At the r²SCAN level, 10H-silicon carbide in P3m1, no. 156 shows a formation energy of -0.30 eV atom⁻¹. Measurements on SiC (phase not stated) find a formation enthalpy of -65.3 kJ/mol (298 K, marked uncertain).

At the r²SCAN level, Zr5Sn3B in P6_3/mcm, no. 193 shows a formation energy of -0.74 eV atom⁻¹.

At the r2SCAN+rVV10 level, CsCaDyBr6 in P-31c, no. 163 shows a formation energy of -2.18 eV atom⁻¹.

At the r2SCAN+rVV10 level, NaLiTlCl3 in P2_1/m, no. 11 shows a formation energy of -1.78 eV atom⁻¹.

At the SevenNet-0 (machine-learned potential) level, Ag3Pd5Ni2 in Pm, no. 6 shows a formation energy of 0.04 eV atom⁻¹.

At the r²SCAN level, Zn2AsSe in P-4m2, no. 115 shows a formation energy of -0.40 eV atom⁻¹.

At the r²SCAN level, Ti12Sb3Te in Pmmm, no. 47 shows a formation energy of -0.43 eV atom⁻¹.

According to r2SCAN+rVV10, C6H14N8O4 in P2_1/c, no. 14 has a formation energy of -0.36 eV atom⁻¹.

According to rev-vdW-DF2, WHfSSe2Te in P3m1, no. 156 has a formation energy of -0.79 eV atom⁻¹.

According to r2SCAN+rVV10, Ac2MgSiN4 in P21/m has a formation energy of -1.42 eV atom⁻¹.

According to r²SCAN, ordered Hg0.4Zn0.6Te in C2, no. 5 has a formation energy of -0.41 eV atom⁻¹.

According to r2SCAN+rVV10, CdGa4As4S in Cm, no. 8 has a formation energy of -0.49 eV atom⁻¹.

According to r²SCAN, KLi2SbS4 in I-42m, no. 121 has a formation energy of -1.03 eV atom⁻¹.

According to r2SCAN+rVV10, ordered ZnTe0.25Se0.75 in I-42m, no. 121 has a formation energy of -0.74 eV atom⁻¹.

At the r2SCAN+U level, Ba3ZnFe2O9 in P-3m1, no. 164 shows a formation energy of -2.05 eV atom⁻¹.

According to r²SCAN, Ni3RuGa4 in P4/mmm, no. 123 has a formation energy of -0.36 eV atom⁻¹.

According to SevenNet-0 (machine-learned potential), CaLaZnNbO6 in P1, no. 1 has a formation energy of -2.74 eV atom⁻¹.

At the r²SCAN level, rock-salt zirconium monosulfide shows a formation energy of -1.56 eV atom⁻¹.

At the HSE06, corrected for spin-orbit coupling level, Cs2Hg3S4 in Ibam shows a formation energy of -0.70 eV atom⁻¹.

According to rVV10, ZrNb2WSe8 in Pmm2, no. 25 has a formation energy of -0.76 eV atom⁻¹.

At the r2SCAN+D3(BJ) level, Ag2HgSiSeTe3 in Cm, no. 8 shows a formation energy of -0.15 eV atom⁻¹.

At the r²SCAN level, Sr2HgF6 in Immm, no. 71 shows a formation energy of -3.36 eV atom⁻¹.

At the r²SCAN level, CeSbOSe2 in P2_1/m, no. 11 shows a formation energy of -1.84 eV atom⁻¹.

At the SevenNet-l3i5 (machine-learned potential) level, AuIn2 in I4/mcm, no. 140 (remark: doubtful: it relaxed to a cell whose proportions differ from the given one's by over 8%) shows a formation energy of -0.17 eV atom⁻¹. As measured, AuIn2 (Fm-3m) has a formation enthalpy of -18 kcal/mol, or -0.26 eV/atom (298.15 K).

At the r²SCAN level, Nb8W2Mo in C2/m, no. 12 shows a formation energy of -0.04 eV atom⁻¹.

According to PBEsol, Th3P4-type La3Se4 has a formation energy of -2.05 eV atom⁻¹. In the lab, La3Se4 (I-43d) shows a formation enthalpy of -1.984 eV/atom (298 K).

At the r2SCAN+U level, Cu2Cr2O7 in C2/c shows a formation energy of -1.39 eV atom⁻¹.

At the r2SCAN+U level, Pt2HfO6 in P-31m, no. 162 shows a formation energy of -1.71 eV atom⁻¹.

At the B3LYP level, scheelite-type europium(II) tungstate shows a formation energy of -2.87 eV atom⁻¹.

According to r2SCAN+rVV10, NaBa2AcSe4 in P2/m, no. 10 has a formation energy of -2.17 eV atom⁻¹.

According to r2SCAN+rVV10, Ba5Bi3 in P6_3/mcm, no. 193 has a formation energy of -1.16 eV atom⁻¹.

At the r2SCAN+rVV10 level, CoGa15Bi8P8 in C2, no. 5 shows a formation energy of -0.16 eV atom⁻¹.